When CuBiZrS4 (Imma) is calculated with r²SCAN, the lowest optical phonon at the zone centre (negative if imaginary) is 40.40 cm⁻¹.
When RbLiRuO4 (P63) is calculated with r²SCAN, the energy above hull is 54 meV/atom, the cohesive energy is 4.35 eV/atom and the density is 3.48 g/cm³.
When NaNi(CO3)2 (R-3) is calculated with HSE06, the calculated band gap is 0.00 eV.
When RbAuF6 (R-3) (+1% biaxial strain in the (0001) plane) is calculated with SevenNet-0 (machine-learned potential), the energy relative to the unstrained cell is 0.308 meV/atom and the mean in-plane stress, positive in tension is 0.264 GPa.
When C6Al2Cl10N2Te4 (P-1) is calculated with HSE06+D3(BJ), the calculated band gap is 0.83 eV.
We ran PET-OMat-S+D3(BJ) (machine-learned potential) on ordered Sn0.5Si0.5O2 (Cmmm) and found that its volume is 10.1 Å³ per atom.
When SrHfGe2O7 (C2) (at 300 K) is calculated with r²SCAN, the median free path (heat carriers) is 19 nm, the median speed (heat carriers) is 2.8 km/s and the median lifetime (heat carriers) is 5.6 ps.
When a two-dimensional structure of antimony sulfide is calculated with HSE03, the electron affinity is 3.99 eV.
When the dilute limit of As doping in HfRhGa (P-62m) is calculated with r²SCAN (remark: it replaces Ga), the heat of solution at saturation is 0.65 eV and the change of volume is 0.0 Å³ per solute atom.
When Cs3Cr2I9 (R-3c) is calculated with r²SCAN+U+rVV10, the field gradient Vzz (Cs) is 3.27 ×10²¹ V/m², the field gradient's asymmetry (Cs) is 0.04, the quadrupole coupling size (Cs) is 0.271 MHz, the highest NQR line (Cs) is 0.058 MHz, the field gradient Vzz (Cr) is -0.005 ×10²¹ V/m² and the field gradient's asymmetry (Cr) is 0.00.
We ran r²SCAN on PrRu4P12 (Im-3) and found that its field gradient's asymmetry (P) is 0.60.
When Al4Si4As3P (Cm) is calculated with PBEsol (remark: doubtful), the static dielectric constant is 12.3.
We ran CHGNet 0.3.0 (machine-learned potential) on VFe3 (Pm-3m) (+1% uniaxial strain along [111], other dimensions held) (remark: without LO-TO splitting) and found that its highest zone-center phonon frequency is 239 cm⁻¹.
When V4WFe (P4/mmm) is calculated with r²SCAN, the largest spin moment within a sphere is 2.26 μB.
When NiIrGe2 (Pmc2_1) is calculated with r²SCAN, the plasma frequency is 3.52 eV, the rms Fermi velocity is 4.87 ×10⁵ m/s, the resistivity times mean free path is 20.8 ×10⁻¹⁶ Ω m², the lowest plasma frequency is 2.75 eV, the highest plasma frequency is 4.41 eV and the resistivity times mean free path along best axis is 14.2 ×10⁻¹⁶ Ω m².
When Rh2TiSn (I4/mmm) is calculated with rVV10, the formation energy is -0.67 eV per atom.
We ran r²SCAN+rVV10 on Cs3Ce2ScS6 (C2/m) and found that its energy above hull is 22 meV/atom, its cohesive energy is 4.88 eV/atom and its density is 4.30 g/cm³.
When RbTmBr4 (C2/c) is calculated with r²SCAN+rVV10 (remark: 4f levels left out), the calculated band gap is 4.64 eV.
When Ca2MgMnSe4 (P2/m) is calculated with r²SCAN, the field gradient Vzz (Mg) is 0.152 ×10²¹ V/m², the field gradient's asymmetry (Mg) is 0.10, the quadrupole coupling size (Mg) is 0.733 MHz, the highest NQR line (Mg) is 0.220 MHz, the field gradient Vzz (Mn) is 0.43 ×10²¹ V/m² and the field gradient's asymmetry (Mn) is 0.17.
When C on Sb's site in Na2AuSb (Cmcm) (in the growth that favours it most) is calculated with r²SCAN+rVV10 with HSE06 band edges (remark: further charges may be stable), the formation energy with Fermi level at valence band top (charge +3) is 4.32 eV, the formation energy with Fermi level at valence band top (charge +2) is 3.57 eV, the formation energy with Fermi level at valence band top (charge +1) is 3.48 eV, the formation energy with Fermi level at valence band top (charge 0) is 3.69 eV and the formation energy with Fermi level at valence band top (charge -1) is 4.39 eV.
When orthorhombic iron(II) disulfide (at 2 GPa) is calculated with PET-OMAD-S (machine-learned potential), the shear modulus (Hill average) is 128.4 GPa, the Young's modulus (Hill average) is 307.8 GPa, the Poisson's ratio (Hill average) is 0.198, the longitudinal speed of sound in a polycrystal is 8.125 km/s, the transverse speed of sound in a polycrystal is 4.984 km/s and the elastic Debye temperature is 699.4 K. Measurements on FeS2 (Pa-3) at ambient pressure find a transverse speed of sound of 5.01 km/s (from the shear modulus and density). Measurements on FeS2 (phase not stated) at ambient pressure find a Debye temperature of 645 K (calorimetric, low-temperature limit). Measurements on FeS2 (pyrite, Pa-3) at ambient pressure find a shear modulus of 132.5 GPa (isotropic polycrystalline average), a Young's modulus of 286.8 GPa (298 K, average value), a Poisson's ratio of 0.15 (isotropic polycrystalline average) and a longitudinal speed of sound of 8.4 km/s.
We ran r²SCAN on Pt7Zn3 (C2/m) and found that its plasma frequency is 3.85 eV, its rms Fermi velocity is 3.65 ×10⁵ m/s, its resistivity times mean free path is 13.9 ×10⁻¹⁶ Ω m², its lowest plasma frequency is 3.37 eV, its highest plasma frequency is 4.34 eV and its resistivity times mean free path along best axis is 10.9 ×10⁻¹⁶ Ω m².
We ran r²SCAN on BaLa5Sn3 (P6_3/mcm) and found that its sizes of spin moments (with spin-orbit coupling, Ba) is 0.17 μB and its net spin moment (with spin-orbit coupling) is 4.15 μB per formula unit.
We ran r²SCAN on ordered Hf0.25Zr0.75Mo2 (R3m) and found that its elastic constant (C11) is 287 GPa, its elastic constant (C12) is 157 GPa, its elastic constant (C13) is 152 GPa, its elastic constant (C33) is 292 GPa, its elastic constant (C44) is 60.2 GPa and its elastic constant (C14) is -6.7 GPa.